DFT results

1. Im-3m K(110) on Pnma HfSi(110), fit 3: r2SCAN+rVV10 ideal work of separation 0.878 J m-2, shortest interatomic distance across the interface 3.30 Å, contact potential difference Φ(K) − Φ(HfSi) -1.41 eV
2. Zr79Nb21 glass (at.%): DFT (r2SCAN) (remark: a learned potential made the glass; some cells are partly ordered; this method failed its lab check) overall thermal conductivity λ at 300 K 6.04 W m⁻¹ K⁻¹, κel(300 K) 5.42 W m⁻¹ K⁻¹, phonon thermal conductivity at 300 K 0.62 W m⁻¹ K⁻¹
3. AuGa4PdSr2 (Amm2, #38): DFT (r2SCAN) distance between the nearest palladium and gallium atoms 2.58 Å, distance between the nearest gold and gallium atoms 2.65 Å, distance between the nearest strontium and palladium atoms 3.13 Å, distance between the nearest strontium and gold atoms 3.17 Å
4. CuFeNi4 (Pmmm, #47): DFT (r2SCAN) saturation magnetic polarisation Js 0.97 T, Fermi-level spin polarization -74 %
5. CdMg5Se6 (P3m1, #156): PET-OMat-S (machine-learned potential) second-order elastic constant C44 13.78 GPa, Voigt-Reuss-Hill Poisson ratio ν_VRH 0.344, polycrystalline longitudinal sound velocity 4.297 km/s, transverse elastic wave velocity in the polycrystal 2.096 km/s, ΘD (elastic) 232.4 K
6. Ga2InN6Sc3 (Pmmm, #47), in the unit cell of Sc3InAl2N6: hybrid DFT (HSE06) mean nearest-neighbour distance 2.155 Å, mean bond length between the Ga site and its 6 nearest neighbours 2.161 Å
7. Cd2PbSeTe2 (Cm, #8), [010] axis strained by +1.5%, remaining dimensions unchanged: DFT (PBEsol) (remark: without LO-TO splitting) ω_max(Γ) 176 1/cm
8. Cu3F10Fr4 (C2/m, #12): DFT (r2SCAN) Cu-projected spin moment magnitude from a calculation with spin-orbit coupling 0.75 μ_B, net μ_spin (SOC) 2.99 μB per formula unit
9. body-centered cubic silver phosphate: DFT (r2SCAN) bandgap pressure coefficient αP 4.8 meV/GPa, calculated slope of Eg versus the natural logarithm of volume -0.45 eV, calculated rate of change of the minimum vertical gap with the natural logarithm of volume -0.45 eV, bulk modulus of elasticity 93.1 GPa
10. F6KPd (R-3m, #166): DFT (r2SCAN) saturation magnetic polarisation Js 0.10 T, Fermi-level spin polarization -100 %
11. MgNi2Fe3Sb(PO4)6 (P1): r2SCAN+U valence-band separation Ev1 − Ev2 within the VBM spin channel 1.61 eV, separation of the valence-band edges of the two spin channels 0.02 eV
12. cesium hexachlororhenate (Cs2ReCl6) (Fm-3m, #225): r2SCAN+rVV10 T_ord (mean field) 15 K, Weiss temperature -44 K, spin-wave bandwidth 5.1 meV, spin-wave velocity vsw (maximum) 3.9 km/s; vs lab value: Curie-Weiss temperature -45.5 K (by SQUID magnetometry, on a polycrystalline sample)